DFT results

We ran DFT (r2SCAN) on Sr$_{2}$SnO$_{4}$ [P2$_{1}$/m, No. 11] (at 4 GPa) and found that its lowest optical phonon at the zone centre (negative if imaginary) is -110.8 cm⁻¹, its mean electronic relative permittivity is 3.312 and its long-wavelength refractive index (mean over directions) is 1.820. When Ba$_{2}$CuO$_{2}$F [R-3m, No. 166] is calculated with SevenNet-l3i5 (machine-learned potential), the lowest optical phonon at the zone centre (negative if imaginary) is 40.51 cm⁻¹. When PdPbBr6 [R-3m] is calculated with DFT (PBEsol), the lowest optical phonon at the zone centre (negative if imaginary) is -41.81 cm⁻¹. We ran DFT (PBEsol) on YAlO$_{3}$ perovskite and found that its lowest optical phonon at the zone centre (negative if imaginary) is 128.1 cm⁻¹, its mean electronic relative permittivity is 4.157 and its long-wavelength refractive index (mean over directions) is 2.039. In the lab, it shows an electronic permittivity of 3.7 (orthorhombic distorted perovskite (Pbnm), single crystal, along c, 300 K, spectroscopic ellipsometry) and a refractive index of 1.938 (at 589 nm). We ran DFT (r2SCAN) on CsKAuBi [Ama2, No. 40] and found that its lowest optical phonon at the zone centre (negative if imaginary) is 28.28 cm⁻¹. We ran rVV10 on Cu2MoBr6 [R-3] and found that its lowest optical phonon at the zone centre (negative if imaginary) is 43.19 cm⁻¹. We ran MACE-MPA-0 (machine-learned potential) on BaCaAg$_{4}$Si$_{4}$ [Cmmm, No. 65] and found that its lowest optical phonon at the zone centre (negative if imaginary) is 53.38 cm⁻¹. When UNi$_{4}$Sn [F-43m, No. 216] is calculated with DFT (PBEsol), the lowest optical phonon at the zone centre (negative if imaginary) is -28.70 cm⁻¹. We ran DFT (r2SCAN) on In$_{4}$PAsSb$_{2}$ [R3m, No. 160] (at 2 GPa) and found that its lowest optical phonon at the zone centre (negative if imaginary) is 27.62 cm⁻¹. When NiAsS [Pmn21] is calculated with SevenNet-l3i5 (machine-learned potential), the lowest optical phonon at the zone centre (negative if imaginary) is 101.5 cm⁻¹. We ran DFT (PBEsol) on MgZn$_{5}$S$_{2}$Se$_{4}$ [Cm, No. 8] (-0.5% uniaxial strain along [001]) and found that its lowest optical phonon at the zone centre (negative if imaginary) is 47.49 cm⁻¹, its mean electronic relative permittivity is 6.430 and its long-wavelength refractive index (mean over directions) is 2.536. When Hf$_{4}$PbGeAs$_{6}$ [I-42m, No. 121] is calculated with PET-OMat-S (machine-learned potential), the lowest optical phonon at the zone centre (negative if imaginary) is 55.90 cm⁻¹. We ran DFT-LDA on TaS2 [R-3m] (-2.4% uniaxial strain along [1-100]) and found that its lowest optical phonon at the zone centre (negative if imaginary) is 223.1 cm⁻¹. We ran PET-OMAD-S (machine-learned potential) on Ag2BeSiS4 [I-4, no. 82] and found that its lowest optical phonon at the zone centre (negative if imaginary) is 38.19 cm⁻¹, its mean lattice thermal conductivity at 300 K is 1.707 W/(m K), its lattice thermal conductivity across the c axis at 300 K is 1.748 W/(m K), its lattice thermal conductivity along the c axis at 300 K is 1.623 W/(m K) and its mean lattice thermal conductivity at 300 K with a single isotope of each element is 1.715 W/(m K). When Ba$_{6}$Se$_{3}$TeS$_{2}$ [C2/m, No. 12] is calculated with PET-OMAD-S (machine-learned potential), the lowest optical phonon at the zone centre (negative if imaginary) is 43.64 cm⁻¹. When BaCu$_{2}$Al [R-3m, No. 166] (+1.5% uniaxial strain along [0001]) is calculated with PET-MAD-S 1.6 (machine-learned potential), the lowest optical phonon at the zone centre (negative if imaginary) is 51.10 cm⁻¹.